Crystal; Symmetry; System; observed; Functional; Remark; Result
Cd2SeTe; R3m, No. 160; free holes; -; r²SCAN with spin–orbit coupling; The undoped crystal's own electrons and holes change the coefficient by 10 μV/K or more up to 10¹⁸ per cm³ at 600 K and up to 10¹⁹ at 900 K, and the second set's often at heavier doping and lower temperature too. Those values, of which some even have their sign reversed, hang on the gap, and on giving electrons and holes the same relaxation time. r2SCAN usually makes a gap too narrow. HSE06 gives these bands a gap of 0.77 eV; "thermopower at room temperature for a doping level of 1e+18 cm⁻³ 383 μV K⁻¹; thermopower at room temperature for a doping level of 1e+19 cm⁻³ 201 μV K⁻¹; thermopower at room temperature for a doping level of 1e+20 cm⁻³ 81 μV K⁻¹; thermopower at room temperature for a doping level of 1e+21 cm⁻³ 26 μV K⁻¹"
L12 VNi3; Pm-3m; -; VNi3 (I4/mmm): volume 11.31 Å³/atom (diffraction); SCAN+rVV10; -; atomic volume 10.8 Å³ per atom
Nb2S4Se2V; P3m1, No. 156; -; -; r²SCAN with spin–orbit coupling; -; orbital magnetic moment of vanadium with spins along c -0.009 μ_B
Sc2ZrO; Cmmm; (110) surface, ending in Zr over Sc; -; r²SCAN; -; WF 3.28 eV
Ac3N6V2; I4/mmm, No. 139; -; -; r²SCAN; -; "average Bader volume of Ac 21.4 Å^3; average Bader volume of V 8.5 Å^3; average Bader volume of N 13.9 Å^3"
Ba2OSe; P4/nmm, No. 129; free carriers (electrons); -; HSE06 with spin–orbit coupling; -; "maximum S²σ/τ at room temperature 3.3 ×10¹⁰ W/(m K² s); maximum S²σ/τ at 600 K 8.9 ×10¹⁰ W/(m K² s); maximum S²σ/τ at 900 K 15 ×10¹⁰ W/(m K² s)"
Mo6TaW; P4/mmm, No. 123; -; -; r²SCAN; -; "average Bader volume of Ta 14.9 Å^3; average Bader volume of W 17.1 Å^3; average Bader volume of Mo 15.9 Å^3"
CsS3; P-1, No. 2; -; -; r²SCAN+rVV10; -; "C24 1.1 GPa; C25 1.4 GPa; C26 1.8 GPa; C34 -1.7 GPa; C35 -1.7 GPa; C36 -1.2 GPa"